DFT results

Sr3As4 (space group Fdd2), C on As's site, site 16b at 0.09 0.5 0.0 by r2SCAN+rVV10 with HSE06 band edges => zero phonon line (hole capture at charge -1) 0.93 eV, relaxation energy (hole capture at charge -1) 0.36 eV, mean phonon energy (hole capture at charge -1) 27 meV, lower bound on the Huang Rhys factor (hole capture at charge -1) 13.5, classical barrier to nonradiative capture (hole capture at charge -1) 0.23 eV, emission peak if radiative (hole capture at charge -1) 0.58 eV
TiW2O7 (space group P2_1) by r2SCAN+U+rVV10 (remark: the magnetic order is undecided) => magnetic moment 0.20 μB/atom
Cu2O3 (space group Fdd2) by DFT (r2SCAN) => energy above hull 73 meV/atom, cohesive energy 3.81 eV/atom, density 5.93 g/cm³
trigonal La2O3(01-11)/monoclinic TaON(100) by r2SCAN+rVV10 with HSE06 band edges => valence offset (film less substrate) -0.412 eV, conduction offset (film less substrate) 1.78 eV
NaAlTe2 (space group I4/mcm), at a temperature of 300 K by r2SCAN+rVV10 => median free path (heat carriers) 4.9 nm, median speed (heat carriers) 1.8 km/s, median lifetime (heat carriers) 3.2 ps
Ba3ZrTi2O9 (space group Amm2), pressurized to 6 GPa by DFT (PBEsol) => volume 12.8 Å³/atom
Mg3HfTi2N6 (space group C2/m) by r2SCAN+D3(BJ)-ATM => mean electronic relative permittivity 9.110, long-wavelength refractive index (mean over directions) 3.018
LiScSiO4 (space group Pnma), at a temperature of 300 K by DFT (r2SCAN) => median free path (heat carriers) 25 nm, median speed (heat carriers) 4.2 km/s
NbCoB2 (space group Pnma), (112) surface by DFT (r2SCAN) => surface energy 3.10 J/m2
Sn2Si3Ge5 (space group R3m), [0001], [1-100] shear strain component = +0.75% by r2SCANh => calculated smallest direct gap 0.497 eV, energy relative to the unstrained cell 0.197 meV/atom, shear stress 0.349 GPa
HfNi9Zn2 (space group P4/mmm) by DFT (r2SCAN) => resistivity times mean free path along worst axis 33.9 ×10⁻¹⁶ Ω m², spin polarisation of current 9 %
ZrTiPt2Si2 (space group P-4m2), (100) in-plane biaxial strain of -0.8% by r2SCAN+D3(BJ) => volume 17.5 Å³/atom
CaHfSb (space group P4/nmm) by DFT (r2SCAN) => density 7.21 g/cm³, energy above competing phases 75 meV/atom, cohesive energy 4.48 eV/atom, states at Fermi level 0.29 per eV per atom
rock-salt MnO (space group Fm-3m) by r2SCAN+U => formation energy -1.97 eV/atom [experimental value: formation enthalpy -385.2 kJ/mol, or -1.996 eV/atom (powder, tabulated thermochemical value)]
glassy Zr0.1818Al0.1818O0.6364, S on the O site, arithmetic mean over sites by hybrid DFT (HSE06) (remark: this method failed its lab check; a learned potential made the glass) => transition level above valence band (+2/+1) 2.72 eV, transition level below conduction band (+2/+1) 2.55 eV, transition level above valence band (+1/0) 1.50 eV, transition level below conduction band (+1/0) 3.77 eV, transition level above valence band (+2/0) 2.11 eV, transition level below conduction band (+2/0) 3.16 eV
NiAgZn2 (space group P4/mmm) by DFT (r2SCAN) => volume 13.6 Å³/atom
Ca2ZnGa3 (space group Fmmm) by DFT (r2SCAN) => mean interband ε2 from 800 to 2500 nm 21
BaCaPdAl (space group R3m) by r2SCAN+rVV10 => exfoliation energy 39.4 meV/Å², exfoliation energy 160 meV/atom, exfoliation energy from a better stacking 39.9 meV/Å², layer states at Fermi level 0.80 per eV per atom, layer step in vacuum level 0.19 eV
PdTe2/monolayer PtTe2 contact by r2SCAN+rVV10 => unrelaxed work of separation 0.435 J/m², spacing 2.86 Å, work function of the contact 4.83 eV, change of vacuum level on adding the sheet -0.318 eV
CuRh2Se4 (space group Fd-3m) by DFT (r2SCAN) => states at the Fermi level per eV per atom of its element (Cu 3d) 0.54, states at the Fermi level per eV per atom of its element (Rh 4d) 0.65, states at the Fermi level per eV per atom of its element (Se 4p) 0.83
HfCrAg (space group P4/nmm) by MACE-MPA-0 (machine-learned potential) => formation energy 0.04 eV/atom
C16H14CdO7 (space group P-1) by r2SCAN+rVV10 => elastic constant (C45) -2.3 GPa, elastic constant (C46) 2.9 GPa, elastic constant (C56) 1.0 GPa
Ag4Ge2Te5 (space group R-3m) by r2SCAN+rVV10 => absorption of a small sphere in water (400 to 700 nm) 12 μm²/μm³, absorption of a small sphere in water (700 to 1350 nm) 4.8 μm²/μm³
hexagonal Laves phase LaOs2 by PBE0 => magnetic moment 0.00 μB/atom
Mg2Pt4In3 (space group Cmce) by DFT (r2SCAN) => states at the Fermi level per eV per atom of its element (Pt 5d) 0.22, states at the Fermi level per eV per atom of its element (In 5s) 0.072, states at the Fermi level per eV per atom of its element (In 5p) 0.33
Ca2Pt3CuSn4 (space group P-4m2) by DFT (r2SCAN) => nearest neighbours (Pt–Sn) 2.61 Å, nearest neighbours (Cu–Sn) 2.64 Å, nearest neighbours (Ca–Sn) 3.43 Å
NaCeSe2 (space group R-3m) by r2SCAN+rVV10 => bulk over shear modulus 1.60, longitudinal sound speed 3.82 km/s, transverse sound speed 2.23 km/s, mean sound speed 2.48 km/s, Debye temperature 245 K, minimum lattice thermal conductivity 0.51 W/(m K)
Cu3Co(PO4)4 (space group Pm) by DFT (r2SCAN) => energy above hull 89 meV/atom, cohesive energy 4.77 eV/atom, density 3.56 g/cm³
YPt2Pb (space group P63/mmc) by PET-OMat-S (machine-learned potential) => bulk modulus 108 GPa
Y4AuBiSe2 (space group P2/m) by r2SCAN+rVV10 => resistivity times mean free path along worst axis 37.4 ×10⁻¹⁶ Ω m²
HfSn3S8 (space group R-3m) by PET-MAD-S 1.6 (machine-learned potential) => mean lattice thermal conductivity at 300 K 5.481 W/(m K), lattice thermal conductivity across the c axis at 300 K 4.757 W/(m K), lattice thermal conductivity along the c axis at 300 K 6.931 W/(m K), mean lattice thermal conductivity at 300 K with a single isotope of each element 5.549 W/(m K)
CaMn3Ga4O12 (space group Im-3) by r2SCAN+U => states at the Fermi level per eV per atom of its element (Ca 3d) 0.048, states at the Fermi level per eV per atom of its element (Mn 3d) 0.40, states at the Fermi level per eV per atom of its element (Ga 4s) 0.002, states at the Fermi level per eV per atom of its element (Ga 4p) 0.007, states at the Fermi level per eV per atom of its element (O 2p) 0.38